DFT results

1. Ti2AlC MAX phase (No. 194): r2SCAN meta-GGA electron-phonon coupling strength 0.16, percentage of the electron-phonon coupling constant λ from the three lowest branches 14 %, Tc 0.00 K, superconducting critical temperature Tc (anisotropic calculation) 0.00 K, electronic heat capacity coefficient renormalised by electron-phonon coupling 3.3 mJ/(K² mol of formula units), density of states at the Fermi level for both spins 0.30 per eV per atom; vs experimental value: Sommerfeld coefficient = 4.6 mJ/(mol K²) (MAX phase, low-temperature heat capacity)
2. chalcopyrite BeSiN2 (I-42d): GGA-PBEsol lowest optical phonon frequency at Γ (imaginary shown as negative) 433.4 cm⁻¹, mean linear expansion coefficient α at room temperature 3.088 ×10⁻⁶ K⁻¹, heat-capacity-weighted average of the mode Grüneisen parameters at room temperature 0.835, Cp at room temperature 51.44 J/(mol K), S(298.15 K) 29.380 J/(mol K)
3. ordered FeGa0.2Al0.8 (No. 123): PBEsol+DMFT electronic specific heat coefficient 11.270 mJ/(mol K²)
4. YHf4S8 (R-3m): r2SCAN meta-GGA energy above the convex hull 0.0 meV atom⁻¹, E_coh 6.00 eV/atom, D(EF) 0.28 per eV per atom, unrenormalized Sommerfeld coefficient γ0 8.7 mJ/(mol K²), ρ 6.12 g cm⁻³, energy of formation including the spin-orbit interaction -1.903 eV/atom
5. MnHfO4 (No. 13): r2SCAN+U vibrational contribution to the entropy at 50 K 6.0 J/(mol K), vibrational contribution to the entropy at 100 K 22.8 J/(mol K), vibrational contribution to the entropy at 200 K 63.6 J/(mol K), vibrational contribution to the entropy at 298 K 101.4 J/(mol K), vibrational contribution to the entropy at 600 K 188.4 J/(mol K), vibrational contribution to the entropy at 1000 K 260.4 J/(mol K)
6. AuPb3 with 2/24 substitution of Pb atoms by Sb: r2SCAN meta-GGA excess volume relative to the pure elements -1.67 %, heat of formation (ΔH_form) -0.0505 eV/atom, energy relative to competing phases 0.0119 eV/atom
7. Nb4Al4Si4C11 (No. 166): a learned potential, harmonic, at constant volume, without any electrons' part, on a structure that the potential relaxed and DFT didn't MLIP harmonic CV(298 K) 363 J/(mol K)
8. hexagonal Nd(OH)3: r2SCAN meta-GGA vibrational contribution to the entropy at 50 K 7.0 J/(mol K), vibrational contribution to the entropy at 100 K 25.9 J/(mol K), vibrational contribution to the entropy at 200 K 71.4 J/(mol K), vibrational contribution to the entropy at 298 K 112.0 J/(mol K), vibrational contribution to the entropy at 600 K 200.9 J/(mol K), vibrational contribution to the entropy at 1000 K 274.4 J/(mol K); vs experimental value: standard entropy = 129.9 J/(mol K) (298.15 K, low-temperature calorimetry)
9. Ni2GaAl (P4/mmm): PBEsol+DMFT electronic specific heat coefficient 4.116 mJ/(mol K²)
10. Rb2Cd(CO3)2 (No. 166): r2SCAN meta-GGA vibrational contribution to the entropy at 50 K 34 J/(mol K), vibrational contribution to the entropy at 100 K 98 J/(mol K), vibrational contribution to the entropy at 200 K 197 J/(mol K), vibrational contribution to the entropy at 298 K 268 J/(mol K), vibrational contribution to the entropy at 600 K 417 J/(mol K), vibrational contribution to the entropy at 1000 K 543 J/(mol K)
11. Mg2Au9Zn (No. 123): r2SCAN meta-GGA energy above the convex hull 23 meV atom⁻¹, E_coh 3.27 eV/atom, D(EF) 0.30 per eV per atom, unrenormalized Sommerfeld coefficient γ0 8.4 mJ/(mol K²), ρ 15.27 g cm⁻³, energy of formation including the spin-orbit interaction -0.307 eV/atom
12. MgAg2Sb (I4/mmm): r2SCAN meta-GGA energy above the convex hull 138 meV atom⁻¹, E_coh 2.58 eV/atom, D(EF) 0.26 per eV per atom, unrenormalized Sommerfeld coefficient γ0 2.48 mJ/(mol K²), ρ 7.51 g cm⁻³, energy of formation including the spin-orbit interaction -0.077 eV/atom
13. amorphous SiO2-MgO-Al2O3 (29.6 mol% MgO and 5.8 mol% Al2O3, balance SiO2): r2SCAN+rVV10 (remark: a learned potential made the glass) phonon entropy at room temperature 1.74 k_B per atom, zero-point vibrational energy 96.2 meV atom⁻¹
14. YFeCuGe2 (No. 119): r2SCAN meta-GGA energy above the convex hull 32 meV atom⁻¹, E_coh 4.57 eV/atom, D(EF) 0.45 per eV per atom, unrenormalized Sommerfeld coefficient γ0 5.30 mJ/(mol K²), ρ 6.99 g cm⁻³
15. EuBi2O4Cl (No. 123): r2SCAN meta-GGA constant-volume heat capacity (Cv, 50 K) 47.2 J/(mol K), constant-volume heat capacity (Cv, 100 K) 94.4 J/(mol K), constant-volume heat capacity (Cv, 200 K) 148.0 J/(mol K), constant-volume heat capacity (Cv, 298 K) 171.2 J/(mol K), constant-volume heat capacity (Cv, 600 K) 191.2 J/(mol K), constant-volume heat capacity (Cv, 1000 K) 196.8 J/(mol K)
16. Mn2RhAu6 (No. 12): r2SCAN meta-GGA energy above the convex hull 12 meV atom⁻¹, E_coh 3.81 eV/atom, D(EF) 0.29 per eV per atom, unrenormalized Sommerfeld coefficient γ0 6.21 mJ/(mol K²), ρ 15.54 g cm⁻³, energy of formation including the spin-orbit interaction -0.215 eV/atom
17. amorphous Al0.7Hf0.18Si0.12OxNy (N/(N+O) = 0.5): r2SCAN+rVV10 (remark: a learned potential made the glass) phonon entropy at room temperature 1.66 k_B per atom, zero-point vibrational energy 89.9 meV atom⁻¹
18. Ba2AlGe (No. 38): r2SCAN meta-GGA energy above the convex hull 45 meV atom⁻¹, E_coh 3.39 eV/atom, D(EF) 0.33 per eV per atom, unrenormalized Sommerfeld coefficient γ0 3.08 mJ/(mol K²), ρ 4.41 g cm⁻³
19. CuCl (Pa-3): r2SCAN meta-GGA vibrational contribution to the entropy at 50 K 11.0 J/(mol K), vibrational contribution to the entropy at 100 K 29.6 J/(mol K), vibrational contribution to the entropy at 200 K 57.8 J/(mol K), vibrational contribution to the entropy at 298 K 76.2 J/(mol K), vibrational contribution to the entropy at 600 K 110.2 J/(mol K), vibrational contribution to the entropy at 1000 K 135.6 J/(mol K); vs experimental value: CuCl (F-43m): standard entropy = 86.2 J/(mol K) (298 K)
20. Y4GePTe2 (No. 10): r2SCAN+rVV10 energy above the convex hull 3 meV atom⁻¹, E_coh 5.38 eV/atom, D(EF) 0.27 per eV per atom, unrenormalized Sommerfeld coefficient γ0 5.12 mJ/(mol K²), ρ 5.59 g cm⁻³, energy of formation including the spin-orbit interaction -1.631 eV/atom
21. ordered BaTe0.75Se0.25 (No. 47): r2SCAN+rVV10 constant-volume heat capacity (Cv, 50 K) 31.0 J/(mol K), constant-volume heat capacity (Cv, 100 K) 43.8 J/(mol K), constant-volume heat capacity (Cv, 200 K) 48.2 J/(mol K), constant-volume heat capacity (Cv, 298 K) 49.2 J/(mol K), constant-volume heat capacity (Cv, 600 K) 49.6 J/(mol K), constant-volume heat capacity (Cv, 1000 K) 49.8 J/(mol K)
22. NaLiMnSe3 (P21/m): r2SCAN meta-GGA energy above the convex hull 75 meV atom⁻¹, E_coh 3.20 eV/atom, D(EF) 0.12 per eV per atom, unrenormalized Sommerfeld coefficient γ0 1.74 mJ/(mol K²), ρ 4.29 g cm⁻³
23. Mg3Ir3Ga2B (No. 189): r2SCAN meta-GGA energy above the convex hull 97 meV atom⁻¹, E_coh 4.73 eV/atom, D(EF) 0.35 per eV per atom, unrenormalized Sommerfeld coefficient γ0 7.38 mJ/(mol K²), ρ 10.55 g cm⁻³, energy of formation including the spin-orbit interaction -0.450 eV/atom
24. Y3Co8Al (No. 160): r2SCAN meta-GGA energy above the convex hull 87 meV atom⁻¹, E_coh 4.60 eV/atom, D(EF) 0.97 per eV per atom, unrenormalized Sommerfeld coefficient γ0 27.5 mJ/(mol K²), ρ 7.17 g cm⁻³
25. ZrTiMoMn3 (P63mc), double counting: fixed, bands: pbesol, kelvin: 600: PBEsol+DMFT at 600 K with a fixed double counting spectral weight on magnetic ions normalised to the total at the poorer edge of the DMFT energy gap, assigned 0 if there is no gap or a broad band sets it 0.00 %, electronic heat capacity coefficient by DMFT 48 mJ/(mol K²)
26. (010) Hf2NiP surface (No. 11), 3.6 Å slab: PBEsol+DMFT electronic specific heat coefficient 11.852 mJ/(mol K²)
27. Sr4Cr3O9 (P1): r2SCAN+U constant-volume heat capacity (Cv, 50 K) 53 J/(mol K), constant-volume heat capacity (Cv, 100 K) 139 J/(mol K), constant-volume heat capacity (Cv, 200 K) 258 J/(mol K), constant-volume heat capacity (Cv, 298 K) 317 J/(mol K), constant-volume heat capacity (Cv, 600 K) 374 J/(mol K), constant-volume heat capacity (Cv, 1000 K) 390 J/(mol K)
28. VZnSn4 (P4/mcc): r2SCAN meta-GGA energy above the convex hull 149 meV atom⁻¹, E_coh 3.10 eV/atom, D(EF) 0.52 per eV per atom, unrenormalized Sommerfeld coefficient γ0 7.32 mJ/(mol K²), ρ 7.50 g cm⁻³, energy of formation including the spin-orbit interaction 0.100 eV/atom
29. Na2HgO2 (No. 139): r2SCAN meta-GGA vibrational contribution to the entropy at 50 K 16.5 J/(mol K), vibrational contribution to the entropy at 100 K 47.0 J/(mol K), vibrational contribution to the entropy at 200 K 102.0 J/(mol K), vibrational contribution to the entropy at 298 K 142.5 J/(mol K), vibrational contribution to the entropy at 600 K 223.0 J/(mol K), vibrational contribution to the entropy at 1000 K 285.0 J/(mol K)
30. Ta2Ru5Rh (Pbam): r2SCAN meta-GGA energy above the convex hull 54 meV atom⁻¹, E_coh 6.88 eV/atom, D(EF) 0.99 per eV per atom, unrenormalized Sommerfeld coefficient γ0 18.72 mJ/(mol K²), ρ 13.9 g cm⁻³, energy of formation including the spin-orbit interaction -0.280 eV/atom
31. Ta3NbAs4 (C2): PET-OMAD-S (machine-learned potential) mean linear expansion coefficient α at room temperature 6.800 ×10⁻⁶ K⁻¹, heat-capacity-weighted average of the mode Grüneisen parameters at room temperature 1.548, Cp at room temperature 187.04 J/(mol K), S(298.15 K) 243.60 J/(mol K)
32. Ta4FeNi (No. 124): r2SCAN meta-GGA energy above the convex hull 23 meV atom⁻¹, E_coh 6.99 eV/atom, D(EF) 0.84 per eV per atom, unrenormalized Sommerfeld coefficient γ0 11.82 mJ/(mol K²), ρ 14.91 g cm⁻³, energy of formation including the spin-orbit interaction -0.149 eV/atom